When Sr2CaGa2Ge2 (Immm) is calculated with DFT (r2SCAN), the Ge-site V_zz is -5.20 ×10²¹ V/m², the (V_xx − V_yy)/V_zz at the Ge site is 0.34, the absolute value of the nuclear quadrupole coupling constant of germanium is 24.7 MHz and the Ge NQR frequency ν_NQR (highest line) is 4.07 MHz.

When GdPaO4 (No. 166) is calculated with DFT (r2SCAN), the largest atomic magnetic moment is 6.89 Bohr magnetons, the magnetization is 0.00 T and the energy change from FM to the most stable non-FM ordering is -1 meV per magnetic atom.

We ran r2SCAN with HSE06 band edges on an aluminum-on-silicon antisite (Al_Si) in Ca4Al2Si2O11 (No. 5) (remark: further charges may be stable) and found that its luminescence band width at 300 K for capture of an electron by the defect with charge 0 is 0.76 eV.

When Rb2PbSnCl6 (P21/c) is calculated with r2SCAN+rVV10, the nearest-neighbour bond length d(Sn–Cl) is 2.80 angstrom, the nearest-neighbour bond length d(Pb–Cl) is 2.85 angstrom and the nearest-neighbour bond length d(Rb–Cl) is 3.26 angstrom.

When germanium replacing aluminum paired with nitrogen replacing oxygen (Ge_Al–N_O) in corundum (Al2O3) is calculated with PBE0, the metastable E(+2/+3) - E_VBM is 0.87 eV.

When TiAuIn (No. 194) is calculated with DFT (r2SCAN), the real part of the dielectric function at 633 nm is 2.7 and the imaginary permittivity ε″ at 633 nm is 21.

When La3CuSnSe7 (No. 173) (at 300 K) is calculated with r2SCAN+rVV10, the intragranular κ_lat along the a axis (grain size 100 nm) is 0.83 W/mK, the phonon thermal conductivity in the b direction inside one 100 nm grain is 0.83 W/mK and the single-grain lattice thermal conductivity κ_l (c axis, 100 nm grain) is 0.99 W/mK.

We ran DD-RSH-CAM on molybdenum replacing hafnium (Mo_Hf) in 1T-HfS2 (No. 164) and found that its Franck-Condon shift d_FC for capture of a hole by a center of charge -1 is 0.36 eV, its mean energy of the phonons coupled to hole capture by a centre of charge -1 is 34 meV, its lower limit of the Huang-Rhys parameter for hole capture at q = -1 is 10.9 and its full width at half maximum of the emission band at 300 K for hole capture at charge -1 is 0.34 eV.

We ran DFT (r2SCAN) on ScP2O7 (No. 4) and found that its per-atom electron population of the occupied Sc(3d) states is 1.1, its mean energy of the filled scandium 3d states measured from the valence band edge is -3.48 eV, its per-atom electron population of the occupied P(3p) states is 1.0, its mean energy of the filled phosphorus 3p states measured from the valence band edge is -5.07 eV, its per-atom electron population of the occupied O(2p) states is 4.9 and its mean energy of the filled oxygen 2p states measured from the valence band edge is -2.76 eV.

When a neutral iron-on-platinum antisite (Fe_Pt) in Fe3PtNi4 (No. 166) (32-atom cell, from the pure elements) is calculated with hybrid DFT (HSE06) (remark: doubtful: it includes the strain energy of another functional's geometry), the energy of formation is 1.25 eV.

When SmCoC2 (Cc) is calculated with DFT (r2SCAN), the average net Bader charge per Sm atom is 1.74 e, the average net Bader charge per Co atom is 0.15 e and the average net Bader charge per C atom is -0.95 e.

When Mg5ZnO6 (No. 187) (at 2 GPa) is calculated with DFT (r2SCAN), the directionally averaged lattice thermal conductivity κ_L at 300 K is 32.31 W/mK, the in-plane (⊥ c) lattice thermal conductivity at 300 K is 31.20 W/mK, the κ_L along the c axis at 300 K is 34.53 W/mK and the average κ_L at 300 K (isotopically pure) is 33.83 W/mK.

We ran r2SCAN+rVV10 on Tl2Nb3Br9 (No. 12) and found that its phonon free energy F_ph(50 K) is 22 meV per atom, its phonon free energy F_ph(100 K) is 15 meV per atom, its phonon free energy F_ph(200 K) is -13 meV per atom, its phonon free energy F_ph(298 K) is -52 meV per atom, its phonon free energy F_ph(600 K) is -215 meV per atom and its phonon free energy F_ph(1000 K) is -491 meV per atom.

We ran hybrid DFT (HSE06) on the (010) surface of Ga2V2O7 (C2/m) (12.8 Å film) and found that its max. atomic spin moment m_s is 0.828 Bohr magnetons.

When stannite Cu2ZnGeS4 (+0.8% uniaxial strain along [001]) is calculated with hybrid DFT (HSE06), the wavenumber of the lowest-lying optical phonon at the Brillouin zone centre (negative if imaginary) is 82.19 cm^-1.

When Mg2TaPd9 (P4/mmm) is calculated with DFT (r2SCAN), the ε_2^inter(0.5 eV) is 39, the ε_2^inter(0.75 eV) is 33, the ε_2^inter(1 eV) is 25, the ε_2^inter(1.25 eV) is 21, the ε_2^inter(1.5 eV) is 27 and the ε_2^inter(2 eV) is 37.

When glassy Si21.2K11.9Zn9.3O57.6 is calculated with r2SCAN+rVV10 (remark: a learned potential made the glass), the ρ is 2.709 g/cm³, the E-modulus is 42.183 GPa, the ⟨CN_cation⟩ is 4.719, the average distance between bonded atoms is 2.163 angstrom and the formation energy per atom (E_form) is -2.581 eV atom⁻¹.

We ran hybrid DFT (HSE06) on yttrium replacing lanthanum paired with zirconium replacing lanthanum (Y_La–Zr_La) in hexagonal La2O3 (No. 164) and found that its association energy (Fermi level at the host's own trapped hole's level, positive means attraction) is 0.03 eV and its association energy (E_F = E_v + E_g/2, positive means attraction) is 0.18 eV.

When SrAg2Au4 (No. 139) is calculated with DFT (r2SCAN), the average net Bader charge per Sr atom is 1.47 e, the average net Bader charge per Ag atom is 0.16 e and the average net Bader charge per Au atom is -0.45 e.

When a (0001)-oriented surface of Sr2PdGa3 (No. 187) is calculated with DFT (r2SCAN), the E_surf is 0.93 J/m².

When NbPdSi (No. 62) (+1.2% biaxial strain in the (010) plane) is calculated with hybrid DFT (HSE06), the density of states N(E) averaged over approximately E_F ± 0.4 eV is 0.422 states/eV per atom, the strain energy E_s is 2.697 meV per atom and the mean in-plane stress (negative in compression) is 2.444 GPa.

We ran DFT (r2SCAN) on SrO (No. 194) and found that its mean atomic volume is 20.3 Å^3/atom. Experiment gives SrO (Fm-3m) a volume of 17.19 Å³/atom (298 K, diffraction).

When a (201)-oriented surface of Ce2Pd2Cd (No. 127) (terminated by half a layer of Cd, with Ce beneath) is calculated with DFT (r2SCAN), the work function φ is 2.91 eV.

When CaZnTeO5 (No. 15) is calculated with DFT-PBEsol, the mean atomic volume is 13.0 Å^3/atom.